{"compound": "Ag2(BF4)F2", "space_group": "Pmc21", "method": "DFT (r2SCAN)", "mean Bader atomic volume of silver [Å^3]": 18.1, "mean Bader atomic volume of boron [Å^3]": 1.0, "mean Bader atomic volume of fluorine [Å^3]": 14.5}
{"compound": "K2Zn5As4", "space_group": "Cmcm, orthorhombic", "system": "(100) face", "method": "r²SCAN+rVV10", "surface IP [eV]": 2.95}
{"compound": "BiSe2 (bismuth diselenide)", "space_group": "C2/m, monoclinic", "method": "rev-vdW-DF2", "sliding barrier ΔE_slide [meV Å⁻²]": 3.11}
{"compound": "EuCoOS", "space_group": "P63mc, hexagonal", "system": "at 300 kelvin", "method": "DFT (r2SCAN)", "frequency below which phonons contribute 50% of κL [cm⁻¹]": 54, "frequency below which phonons contribute 90% of κL [cm⁻¹]": 118}
{"compound": "Ga2Al5P4As3", "space_group": "R3m, rhombohedral", "system": "(10-10) in-plane biaxial strain of +0.5%", "method": "optPBE-vdW", "calculated energy gap [eV]": 1.27}
{"compound": "Ga2SiS", "space_group": "I-42d, tetragonal", "method": "r²SCAN+rVV10", "calculated direct gap Eg^dir [eV]": 1.89}
{"compound": "C7H14ClN10NdO6", "space_group": "P-1, triclinic", "system": "H vacancy defect (Vac_H), Wyckoff 2i, at 0.48 0.34 0.74 in direct coordinates", "method": "DD-RSH-CAM", "remark": "4f levels left out", "transition level ε(+1/0) measured from the VBM [eV]": 0.12, "transition level ε(+1/0) measured down from the CBM [eV]": 7.36, "transition level ε(0/-1) measured from the VBM [eV]": 3.38, "transition level ε(0/-1) measured down from the CBM [eV]": 4.10}
{"compound": "SnNbMoO6", "space_group": "P42nm, tetragonal", "method": "r²SCAN+U", "net spin moment [μB per atom]": 0.00}
{"compound": "NaAlZrO4", "space_group": "I-4, tetragonal", "method": "HSEsol", "calculated minimum direct band gap [eV]": 5.860, "harmonic mean of the directional hole effective masses [m₀]": 3.175}
{"compound": "PdPt3B2", "space_group": "Pm, monoclinic", "method": "DFT (r2SCAN)", "total DOS at the Fermi energy calculated with SOC [per eV per atom]": 0.23}
{"compound": "CaY3Pt2", "space_group": "Pmc21", "method": "DFT (r2SCAN)", "ρλ along the worst axis [×10⁻¹⁶ Ω m²]": 44.7}
{"compound": "MgGa2SiN4", "space_group": "I-42m", "system": "(112) surface", "method": "DFT (PBEsol)", "remark": "may be polar", "surface energy σ [J m⁻²]": 2.61}
{"compound": "La6AuTe5", "space_group": "P-3m1, trigonal", "system": "(01-14) face", "method": "DFT (r2SCAN)", "ΔE_ads of undissociated H2 at the r²SCAN level [eV]": -0.13}
{"compound": "Rb2Al2BiAsH2", "space_group": "Pm, monoclinic", "system": "superlattice with 3/3 periodicity", "method": "PET-MAD-S 1.6+D3(BJ) (machine-learned potential)", "cell volume per atom [Å³/atom]": 25.4}
{"compound": "SiO2", "space_group": "C2221", "system": "Al on Si's site", "method": "hybrid DFT (HSE06)", "remark": "further charges may be stable", "transition level ε(0/-1) measured from the VBM [eV]": 1.40, "transition level ε(0/-1) measured down from the CBM [eV]": 6.09}
{"compound": "Hf8Fe3Ni", "space_group": "P422, tetragonal", "method": "PET-OMat-S (machine-learned potential)", "bulk modulus [GPa]": 126}
{"compound": "CuAu-I ordered InGaAs2", "space_group": "P-4m2", "method": "HSE06 + SOC", "conductivity-to-relaxation-time ratio (undoped, a direction, 300 K) [×10¹⁸ per Ω m s]": 6.4e-06, "conductivity-to-relaxation-time ratio (undoped, a direction, 600 K) [×10¹⁸ per Ω m s]": 0.0073, "conductivity-to-relaxation-time ratio (undoped, a direction, 900 K) [×10¹⁸ per Ω m s]": 0.098, "relaxation-time-normalized electrical conductivity of the undoped crystal parallel to the c axis at 300 K [×10¹⁸ per Ω m s]": 5.1e-06, "relaxation-time-normalized electrical conductivity of the undoped crystal parallel to the c axis at 600 K [×10¹⁸ per Ω m s]": 0.0060, "relaxation-time-normalized electrical conductivity of the undoped crystal parallel to the c axis at 900 K [×10¹⁸ per Ω m s]": 0.082}
{"compound": "La2NiO5", "space_group": "P21/m, monoclinic", "method": "r²SCAN+U", "net spin moment [μB per atom]": 0.00}
{"compound": "anatase (titanium dioxide)", "measured": "highest zone-centre phonon 639 cm⁻¹ (anatase, powder, Raman)", "method": "PBE0", "remark": "without LO-TO splitting", "highest-frequency Γ mode without LO–TO splitting [cm⁻¹]": 640}
{"compound": "C8H10N2O6", "space_group": "P1, triclinic", "system": "+2.4% axial strain in the [100] direction", "method": "r²SCAN+D3(BJ)", "remark": "doubtful", "CBM effective mass [m₀]": 4.87}
{"compound": "Sn2IF3", "space_group": "Cmcm", "method": "hybrid DFT (HSE06)", "calculated direct gap Eg^dir [eV]": 3.45, "calculated band gap with SOC [eV]": 3.12, "calculated direct band gap with SOC [eV]": 3.32}
{"compound": "Rb2HgO2", "space_group": "I4/mmm, tetragonal", "system": "n-type carriers", "method": "r²SCAN + SOC", "600 K Seebeck coefficient when doped to 1e+18 carriers per cubic centimeter [uV/K]": -719, "600 K Seebeck coefficient when doped to 1e+19 carriers per cubic centimeter [uV/K]": -521, "600 K Seebeck coefficient when doped to 1e+20 carriers per cubic centimeter [uV/K]": -324, "600 K Seebeck coefficient when doped to 1e+21 carriers per cubic centimeter [uV/K]": -141}
{"compound": "La3Y3ScSe8", "space_group": "R-3m", "method": "r²SCAN+rVV10", "per-atom electron population of the occupied La(5d) states": 2.1, "per-atom electron population of the occupied La(4f) states": 0.2, "DOS-weighted average of E − EF over occupied La 4f states [eV]": -2.57, "per-atom electron population of the occupied Y(4d) states": 2.0, "per-atom electron population of the occupied Sc(3d) states": 1.7, "DOS-weighted average of E − EF over occupied Sc 3d states [eV]": -3.41}
{"compound": "Li3Cu2Al4", "space_group": "P-3m1, trigonal", "method": "DFT (r2SCAN)", "crystallographic density Dx [g/cm^3]": 3.51, "energy relative to competing phases [meV per atom]": 8, "cohesive energy Ec [eV atom⁻¹]": 3.23, "total DOS at the Fermi energy [per eV per atom]": 0.13}
{"compound": "RaAcAgS3", "space_group": "C2/m, monoclinic", "method": "r²SCAN+rVV10", "per-atom electron population of the occupied Ag(4d) states": 9.9, "centre of gravity of the occupied Ag 4d states with respect to the top of the valence band [eV]": -2.92, "per-atom electron population of the occupied Ac(6d) states": 1.9, "per-atom electron population of the occupied Ac(5f) states": 0.5, "centre of gravity of the occupied Ac 5f states with respect to the top of the valence band [eV]": -2.58, "per-atom electron population of the occupied S(3p) states": 5.0}
{"compound": "MgIrIn2", "space_group": "Cmcm, orthorhombic", "method": "DFT (r2SCAN)", "modulus of elasticity in shear [GPa]": 28.9, "Young's modulus (Y) [GPa]": 78.7, "ν": 0.36, "crystallographic density Dx [g/cm^3]": 9.14, "bulk modulus (K) [GPa]": 91.9, "universal elastic anisotropy (AU)": 2.0}
{"compound": "Pd5Cu4", "space_group": "I4/mmm", "method": "DFT (r2SCAN)", "intrinsic resistivity at 300 K [μΩ·cm]": 5.2}
{"compound": "Li4InF7", "space_group": "F-43m, cubic", "method": "DFT (r2SCAN)", "VB1–VB2 splitting [eV]": 0.00}
{"compound": "Hf3Zr6N", "space_group": "Cmc21, orthorhombic", "method": "DFT (r2SCAN)", "remark": "metallic, and in good metals electrons carry most of the heat", "K/G": 1.86, "vl [km/s]": 4.70, "sound velocity vT (shear mode) [km/s]": 2.63, "mean acoustic wave velocity [km/s]": 2.93, "Debye temp. [K]": 315, "glass limit of κ_lat [W/mK]": 0.72}
{"compound": "Zr3MoRh2", "space_group": "P4/mmm, tetragonal", "method": "DFT (r2SCAN)", "intrinsic resistivity at 300 K [μΩ·cm]": 24.8}
{"compound": "SrZnAsF", "space_group": "P4/nmm, tetragonal", "method": "HSE06 + SOC", "thermoelectric power of the undoped crystal parallel to the a axis at 900 K [uV/K]": -246, "thermopower S (undoped, c direction, 900 K) [uV/K]": -835}
{"compound": "MoTiCN", "space_group": "R3m, rhombohedral", "system": "7.5 GPa", "method": "PET-OMat-S (machine-learned potential)", "frequency of the lowest Γ-point optical mode (negative values denote imaginary frequencies) [cm⁻¹]": 157.2}